Calculated properties

Y5Sc4 in Fmmm
functional: r2SCAN
Curie transition temperature: 535 K
T_ord (mean field): 743 K
Weiss temperature: 742 K
magnon band width: 1220 meV

YPdCuSn2 in I-4m2
functional: r2SCAN
Y 4d projected DOS at the Fermi level (states/eV per Y atom): 0.61
Pd 4d projected DOS at the Fermi level (states/eV per Pd atom): 0.20
Cu 3d projected DOS at the Fermi level (states/eV per Cu atom): 0.10
Sn 5s projected DOS at the Fermi level (states/eV per Sn atom): 0.043
Sn 5p projected DOS at the Fermi level (states/eV per Sn atom): 0.29

Ir6In5B2 in P-62m
functional: r2SCAN
G: 73.4 GPa
Young modulus: 193 GPa
lateral contraction ratio ν: 0.32
mass per unit volume: 13.5 g/cm3
bulk modulus: 174 GPa
universal anisotropy factor AU: 0.20

LaSH in P-6m2, at 9 gigapascals
functional: LDA
V/N: 15.9 Å³ per atom

Pd2AuGe4 in R-3m
functional: r2SCAN
remark: metallic, and in good metals electrons carry most of the heat
K/G: 5.88
longitudinal wave velocity: 3.86 km/s
shear wave velocity: 1.44 km/s
Debye sound velocity vD: 1.63 km/s
ΘD: 185 K
κ_min: 0.54 W m-1 K-1

C8H11BF4N6O2 in P-1
functional: r2SCAN+rVV10
ΔHf: -0.78 eV atom⁻¹

RuCo5Al6 in C2/m
functional: r2SCAN+rVV10
density of electronic states g(E) within roughly 0.4 eV on either side of the Fermi level: 0.265 states/eV per atom

MgNiTi2O6 in R3
functional: HSE06
calculated minimum direct band gap: 4.58 eV

CdHg3ZnS5 in R3m
functional: HSE06
calculated energy gap: 0.92 eV

Ca6Si2NF in Fm-3m, electrons
functional: HSE06 with spin–orbit coupling
S (600 K, doping 1e+18 cm⁻³): -455 μV/K
S (600 K, doping 1e+19 cm⁻³): -266 μV/K
S (600 K, doping 1e+20 cm⁻³): -111 μV/K

RbMgPuCl6 in P-31c
functional: r2SCAN+rVV10
magnetic moment per atom: 0.56 μB per atom

AgRu2(P2O7)2 in P-1
functional: r2SCAN
volume magnetization μ0M: 0.14 T
spin polarization at the Fermi level: -100 %

Zr3Rh4As4 in Pm
functional: r2SCAN
Zr 4d orbital occupancy per atom: 3.0
centroid of the occupied Zr 4d PDOS (EF = 0): -2.74 eV
Rh 4d orbital occupancy per atom: 8.3
centroid of the occupied Rh 4d PDOS (EF = 0): -2.97 eV
As 4s orbital occupancy per atom: 1.5
centroid of the occupied As 4s PDOS (EF = 0): -12.10 eV

YNb3Fe8 in P3m1
functional: r2SCAN with spin–orbit coupling
anisotropy constant K: -0.48 MJ/m³
magneto-crystalline anisotropy energy E_MCA: -0.065 meV per magnetic atom
spin magnetization: 1.11 T

MnTaO3F in P-1
functional: r2SCAN with spin–orbit coupling
anisotropy constant K: 0.25 MJ/m³
magneto-crystalline anisotropy energy E_MCA: 0.12 meV per magnetic atom

Cs2AgBiI6 in Fm-3m
functional: r2SCAN+rVV10
calculated minimum direct band gap: 1.94 eV
calculated SOC-corrected band gap: 0.81 eV

Be(0001)/LaOCl(001) (matlockite structure)
functional: r2SCAN+rVV10
interlayer distance at the interface: 3.10 Å

Hf3GeO in Cmcm
functional: SevenNet-l3i5 (machine-learned potential)
remark: without LO-TO splitting
top zone-centre optical mode: 329 cm^-1

Na3Y2PuO6 in C2/m
functional: r2SCAN
energy above hull (E_hull): 17 meV per atom
E_coh: 5.57 eV atom⁻¹
mass per unit volume: 5.72 g/cm3
formation energy with SOC: -2.922 eV atom⁻¹

CaLa2Se3 in P-3m1, on the lattice of BaLa2Se3
functional: r2SCAN
calculated energy gap: 0.00 eV

Ba4AlBi4 in P4_2/nmc
functional: r2SCAN+rVV10
bulk resistivity times mean free path along the axis where the product is largest: 52.5 ×10⁻¹⁶ Ω m²

Ru3Rh2Pt in C2/m
functional: r2SCAN
real part of the dielectric function at 633 nm: -35
imaginary part of the dielectric function at 633 nm: 38

BaCaF2 in R-3m, T/K = 300
functional: r2SCAN
median phonon MFP for thermal transport: 59 nm
median group velocity vg of the heat carriers: 2.4 km/s
median τ of heat-carrying phonons: 20 ps

Ti4SnC2P in P-6m2, scandium at the titanium position (site 2 of 2), 1 of 16 replaced
functional: HISS
density of electronic states g(E) within roughly 0.4 eV on either side of the Fermi level: 0.262 states/eV per atom

FrRb3At4 in Cmmm
functional: r2SCAN+rVV10
dNN(Rb–At): 3.70 Å
dNN(Fr–At): 3.91 Å

FePtSbO6 in P-31c
functional: r2SCAN+U
V/N: 11.0 Å³ per atom

NdCo2B2 in I4/mmm, pH: 7
functional: a Pourbaix diagram (r2SCAN, with tabulated energies of ions and oxides)
Gibbs free energy relative to the stable Pourbaix phases at 1.23 V and pH 7: 5.29 eV atom⁻¹
proportion of atoms other than O and H forming aqueous or gaseous species at 1.23 V and pH 7: 60 %
Pilling–Bedworth ratio for the O-containing solids formed at pH 7 and 1.23 V: 1.0

Na4HgAs2 in R-3m, T/K = 300
functional: r2SCAN+rVV10
frequency at which the normalised accumulated lattice thermal conductivity reaches 50%: 30 cm^-1
frequency at which the normalised accumulated lattice thermal conductivity reaches 90%: 93 cm^-1

Sr4Zr4O11 in Pm
functional: r2SCAN
average phonon frequency: 285 cm^-1
equivalent Debye temperature for the first phonon frequency moment: 547 K
width of the widest forbidden frequency range between phonon bands: 0 cm^-1
zero-point vibrational energy (ZPVE): 53.0 meV per atom
specific heat at constant volume at 298 K: 0.443 J g⁻¹ K⁻¹

beta-magnesium molybdate
functional: r2SCAN
percent a-axis strain at 1% volumetric strain: 0.30
Δb/b (%) per 1% ΔV/V: 0.40
percent c-axis strain at 1% volumetric strain: 0.21

Yb2Sn2O7 in Fd-3m
functional: HSE06
calculated energy gap: 4.08 eV

lithium indium diphosphate in P2_1, holes
functional: HSE06 with spin–orbit coupling
remark: The holes are so heavy that they may hop rather than move in bands, which the calculation assumes
S (900 K, doping 1e+18 cm⁻³): 847 μV/K
S (900 K, doping 1e+19 cm⁻³): 648 μV/K
S (900 K, doping 1e+20 cm⁻³): 450 μV/K
S (900 K, doping 1e+21 cm⁻³): 252 μV/K